DFT results

| crystal | space group | case | measured | theory | remark | result |
|---|---|---|---|---|---|---|
| Co$_2$PdNi$_3$ | No. 10 | - | - | PBEsol | - | lattice constant a 4.357 Å; lattice constant b 2.520 Å; lattice constant c 6.121 Å; density 9.893 g/cm³; mean distance to the nearest neighbour 2.435 Å; β of the conventional cell 90.17 ° |
| C$_4$H$_8$N$_2$O$_2$Se | No. 2 | [010] axis strained uniaxially by +1.5% | - | HSE06+D3 | - | lattice constant a 5.896 Å; lattice constant b 7.229 Å; lattice constant c 8.649 Å; density 1.913 g/cm³; mean distance to the nearest neighbour 1.168 Å; shortest distance from Se to its first shell of neighbours 1.890 Å |
| Y$_5$C | No. 166 | - | - | r²SCAN | - | lattice constant a 3.601 Å; lattice constant c 45.47 Å |
| Cd$_3$ZnSSe$_3$ | No. 156 | [1-100] axis strained uniaxially by +1.5% | - | HSE06 | - | lattice constant a 4.250 Å; lattice constant c 13.86 Å; density 5.200 g/cm³; mean distance to the nearest neighbour 2.562 Å; shortest distance from Cd to its first shell of neighbours 2.548 Å; longest distance from Cd to its first shell of neighbours 2.650 Å |
| B2 IrAl | No. 221 | - | a = 2.985 Å (B2) | r2SCANh | - | lattice constant a 2.984 Å |
| Cd$_2$STe | No. 31 | P = 1.5 GPa | - | r²SCAN | - | lattice constant a 4.357 Å; lattice constant b 8.752 Å; lattice constant c 6.092 Å; density 5.497 g/cm³; mean distance to the nearest neighbour 2.596 Å |
| WOF$_4$ | No. 2 | - | - | r²SCAN | - | lattice constant a 5.090 Å; lattice constant b 8.671 Å; lattice constant c 8.700 Å; cell angle α 112.24 degrees; cell angle β 93.69 degrees; cell angle γ 93.70 degrees |
| Mn$_2$Co$_{21}$B$_6$ | No. 225 | point defect Ni$_{Co}$ (3-fold site), substituted fraction x = 1/21 | - | r²SCAN | - | lattice constant a 10.42 Å; mean distance from the doped site to its 3 nearest neighbours 2.059 Å; change in volume per atom 0.244 % |
| Cd$_2$PtSn | No. 36 | [001] axis strained uniaxially by +1% | - | r²SCAN | - | lattice constant a 3.964 Å; lattice constant b 9.817 Å; lattice constant c 8.666 Å; density 10.61 g/cm³; mean distance to the nearest neighbour 2.777 Å; shortest distance from Cd to its first shell of neighbours 2.816 Å |
| Sr$_2$TaNbN$_2$O$_4$ | No. 103 | - | - | HSE06 | - | lattice constant a 5.573 Å; lattice constant c 8.538 Å; density 6.776 g/cm³; mean distance to the nearest neighbour 2.050 Å; shortest distance from N to its first shell of neighbours 1.807 Å; longest distance from N to its first shell of neighbours 1.861 Å |
| C40 CrSi2 | P6222 | - | a = 4.422 Å | r²SCAN | - | lattice constant a 4.365 Å; lattice constant c 6.314 Å |
| CsHoZnTe$_3$ | No. 63 | - | a = 4.376, b = 16.721, c = 11.582 Å (153 K, X-ray diffraction, on the paper's own axes) | PBE | - | lattice constant a 4.425 Å; lattice constant b 17.343 Å; lattice constant c 11.698 Å |
| GaAl$_3$As$_2$Sb$_2$ | No. 156 | - | - | r²SCAN | - | lattice constant a 4.178 Å; lattice constant c 13.80 Å; density 4.330 g/cm³; mean distance to the nearest neighbour 2.522 Å |
| LaPt | Cmcm | - | a = 3.974, b = 11.037, c = 4.558 Å (on the paper's own axes) | LDA | - | lattice constant a 3.914 Å; lattice constant b 10.896 Å; lattice constant c 4.452 Å |
| kyawthuite (BiSbO4) | C2/c | - | b = 4.889 Å (powder XRD, on the paper's own axes) | PBE | - | lattice constant a 12.167 Å; lattice constant b 4.974 Å; lattice constant c 5.653 Å; cell angle β 103.47 degrees |
| Li$_2$Ga | No. 63 | - | a = 4.562, b = 9.542, c = 4.364 Å (diffraction, on the paper's own axes) | r²SCAN | - | lattice constant a 4.517 Å; lattice constant b 9.381 Å; lattice constant c 4.319 Å; density 3.034 g/cm³; mean distance to the nearest neighbour 2.635 Å; shortest distance from Ga to its first shell of neighbours 2.587 Å |
| Y$_5$ScN$_6$ | No. 12 | point defect Si$_{N}$ (site 2 of 2), substituted fraction x = 1/24 | - | r²SCAN | - | lattice constant a 5.978 Å; lattice constant b 10.35 Å; lattice constant c 5.971 Å; mean distance from the doped site to its 6 nearest neighbours 2.632 Å; change in volume per atom 2.700 % |
| beta-SeO$_2$ | - | ε$_{biax}$ = +1.6% in the (001) plane | unstrained SeO2 (downeyite, P42/mbc): density = 4.161 g/cm³ (X-ray) | r2SCAN+D3(BJ) | - | lattice constant a 5.170 Å; lattice constant b 4.572 Å; lattice constant c 7.314 Å; density 4.263 g/cm³; mean distance to the nearest neighbour 1.685 Å; shortest distance from O to its first shell of neighbours 1.620 Å |
| Al$_5$N$_2$P$_2$As | No. 160 | [1-100] axis strained uniaxially by -2% | - | r²SCAN | - | lattice constant a 3.540 Å; lattice constant c 44.76 Å; density 3.032 g/cm³; mean distance to the nearest neighbour 2.105 Å; shortest distance from P to its first shell of neighbours 2.264 Å; longest distance from P to its first shell of neighbours 2.343 Å |
| TaSeS | Pm | - | - | r2SCAN+D3(BJ) | - | lattice constant a 5.886 Å; lattice constant b 3.408 Å; lattice constant c 12.54 Å; density 7.833 g/cm³; mean distance to the nearest neighbour 2.496 Å; β of the conventional cell 100.1 ° |
| BeCdSe$_2$ | No. 26 | - | - | PBEsol | - | lattice constant a 3.866 Å; lattice constant b 6.955 Å; lattice constant c 6.502 Å |
| stannite Cu$_2$ZnSnSe$_4$ | - | point defect Mn$_{Cu}$, substituted fraction x = 1/8 | - | PBEsol | - | lattice constant a 5.709 Å; lattice constant c 11.33 Å; mean distance from the doped site to its 4 nearest neighbours 2.471 Å; change in volume per atom 1.592 % |
| α-SnS | No. 62 | ε$_{biax}$ = -3% in the (001) plane | SnS (Pnma): a = 11.32, b = 4.05, c = 4.242 Å (diffraction, on the paper's own axes); unstrained SnS (herzenbergite, Pnma): density = 5.22 g/cm³ | HSE06 | - | lattice constant a 11.06 Å; lattice constant b 3.846 Å; lattice constant c 4.698 Å; density 5.013 g/cm³; mean distance to the nearest neighbour 2.610 Å; shortest distance from Sn to its first shell of neighbours 2.610 Å |
| FeSi | No. 221 | point defect Sn$_{Fe}$, 12.5% Sn substitution | - | r²SCAN | - | lattice constant a 2.848 Å; mean distance from the doped site to its 8 nearest neighbours 2.659 Å; change in volume per atom 13.93 % |
| HfTi2Cr2N5 | R3m | +2.4% biaxial strain in the (0001) plane | - | r²SCAN | - | lattice constant a 3.116 Å; lattice constant c 35.94 Å; density 7.391 g/cm³; mean distance to the nearest neighbour 2.143 Å; shortest distance from Hf to its first shell of neighbours 2.210 Å; longest distance from Hf to its first shell of neighbours 2.213 Å |
| ZnAlSbTe | No. 160 | [1-100] axis strained uniaxially by -2% | - | r²SCAN | - | lattice constant a 4.291 Å; lattice constant c 21.35 Å; density 4.933 g/cm³; mean distance to the nearest neighbour 2.631 Å; shortest distance from Sb to its first shell of neighbours 2.613 Å; longest distance from Sb to its first shell of neighbours 2.649 Å |
| C16H12N8Se2 | P-1 | at 4.5 GPa | - | HSE06+D3 | - | lattice constant a 5.261 Å; lattice constant b 6.940 Å; lattice constant c 9.441 Å; density 2.333 g/cm³; mean distance to the nearest neighbour 1.190 Å; shortest distance from H to its first shell of neighbours 1.029 Å |
| Cs$_3$H$_2$F | No. 139 | point defect O$_{F}$, substituted fraction x = 1/5 | - | r²SCAN | - | lattice constant a 4.418 Å; lattice constant c 18.54 Å; mean distance from the doped site to its 6 nearest neighbours 3.103 Å; change in volume per atom 0.259 % |
| W$_5$Si$_3$ | No. 15 | point defect Ag$_{W}$ (15-fold site), substituted fraction x = 1/20 | - | r²SCAN | doubtful: a label or description may not fit the structure that was computed | lattice constant a 10.83 Å |
| cubic UO$_2$ | - | - | a = 5.47 Å (cubic) | BLYP | - | lattice constant a 5.500 Å |
| Ba$_2$SrRu$_3$O$_9$ | No. 166 | P = 1.5 GPa | - | r²SCAN | - | lattice constant a 5.671 Å; lattice constant c 21.45 Å; density 6.750 g/cm³; mean distance to the nearest neighbour 2.150 Å; shortest distance from Sr to its first shell of neighbours 2.835 Å; longest distance from Sr to its first shell of neighbours 2.870 Å |
| La3CuO2S3 | Pnma | - | a = 14.032, b = 3.934, c = 12.521 Å (diffraction, on the paper's own axes) | r2SCANh | - | lattice constant a 14.065 Å; lattice constant b 3.937 Å; lattice constant c 12.548 Å |